Simulation summary

LDA predicts that rhombohedral C1 Hf1 Zr1 (space group R3m, No. 160) has a mean atomic volume of 16 Å^3/atom.

LDA predicts that trigonal Mg1 O3 Zn2 (space group P3m1, No. 156) has an electron effective mass m* of 0.24 mₑ.

HSE06 predicts that hexagonal C2 Rb2 (space group P-62m, No. 189) has a calculated direct band gap of 4.65 eV.

r2SCAN gives ScUO4 (space group C2/c) a formation energy of -3.7 eV per atom.

r2SCAN gives hexagonal B4 Li1 V1 (space group P6/mmm, No. 191) a magnetic moment per atom of 0.0 Bohr magnetons per atom.

mBJ gives orthorhombic Li2 O2 Pd1 (space group Immm, No. 71) a calculated minimum direct gap minus fundamental gap with the modified Becke–Johnson potential of 0.50 eV.

Measurements on CsH (Fm-3m) find a band gap of 4.4 eV (at zero pressure). r2SCAN+rVV10 predicts that rock-salt CsH (space group Fm-3m, No. 225) has a calculated band-gap energy of 2.5 eV.

r2SCAN predicts that orthorhombic Be3 Ir3 Pt1 Tc1 (space group Amm2, No. 38) has a calculated band-gap energy of 0.0 eV.

HSE06@PBE gives tetragonal Al1 As2 Ga1 (space group P-4m2, No. 115) (using the GaAlP2 cell parameters) a calculated band-gap energy of 1.9 eV.

When unstrained Ti2Pd (I4/mmm) is measured, the volume is 16.00 Å³/atom (diffraction). PBEsol gives MoSi2-type Ti2Pd (space group I4/mmm) (-0.75% biaxial strain in the (001) plane) a mean atomic volume of 15 Å^3/atom.

Measurements on O2 Te1 (P41212) find a volume of 14.70 Å³/atom (diffraction). r2SCAN gives monoclinic O2 Te1 (space group Pc, No. 7) a mean atomic volume of 16 Å^3/atom.

HSE06 predicts that KNaV2O6 (space group R-3) has a calculated direct band gap of 4.09 eV.

WC predicts that Pb4SnSe5 (space group I4/mmm) (-1.6% uniaxial strain along [001]) (remark: doubtful: the gap is so narrow that the bands may be crossed or inverted) has a calculated band-gap energy of 0.1 eV.

r2SCAN predicts that YSn3 (space group Pm-3m) (on the lattice of YIn3) (remark: without LO-TO splitting) has a top zone-centre optical mode of 163 cm-1.

PET-OMat-S+D3(BJ) (machine-learned potential) gives an isolated sheet of monoclinic In2 S1 Se1 (space group Cm, No. 8) (2 ML) a cleaving energy of 0.3 J/m².

PBE predicts that cubic Cl1 H3 Na4 (space group Pm-3m, No. 221) has a static dielectric constant of 48.

PBEsol+DMFT at 600 K with a fixed double counting, paramagnetic predicts that TiFeCoGe (space group R-3m) (double counting: fixed, kelvin: 600) has a paramagnetic DMFT band gap of 0.0 eV, a DMFT mass enhancement of 1.9, a DMFT Sommerfeld coefficient C_el/T per formula unit of 29.6 mJ/(mol K²), a largest persistent on-site moment along one axis in the paramagnetic DMFT solution of 0.5 μ_B and a maximum root-mean-square z component of the instantaneous local moment in DMFT of 1.71 μ_B.

r2SCAN gives orthorhombic Ag1 La1 O3 (space group Pbcm, No. 57) a volumetric mass density of 6.53 g cm⁻³, a decomposition energy (negative if stable) of -9 meV per atom and a cohesive energy E_c of 5.06 eV per atom.

r2SCAN predicts that tetragonal Mo1 O6 Sr2 Ta1 (space group P4/mbm, No. 127) has a maximum local magnetic moment of 1.14 μ_B, a μ_0M_s of 0.00 T, a magnitude of the spin polarisation P at the Fermi energy of 0.0 % and a magnetic energy difference ΔE = E_other − E_FM (lowest-energy other order) of -334 meV per magnetic atom.

PET-OMat-S (machine-learned potential) predicts that orthorhombic As2 Nb3 P2 Ta1 (space group Pmm2, No. 25) has a mean atomic volume of 17 Å^3/atom.

r2SCAN gives rhombohedral B3 Ir1 S3 (space group R3m, No. 160) a formation energy of -0.4 eV per atom.

r2SCAN gives tetragonal Mn2 Mo1 N4 Na2 (space group I-42m, No. 121) a volumetric mass density of 3.55 g cm⁻³, a decomposition energy (negative if stable) of 162 meV per atom and a cohesive energy E_c of 4.12 eV per atom.

PBE+D3(BJ) gives a sheet of SbBr3 (space group R-3) (1 layer) a cleaving energy of 0.2 J/m².

PBEsol predicts that cubic Be2 Rh1 (space group Fd-3m, No. 227) has a mean atomic volume of 9 Å^3/atom.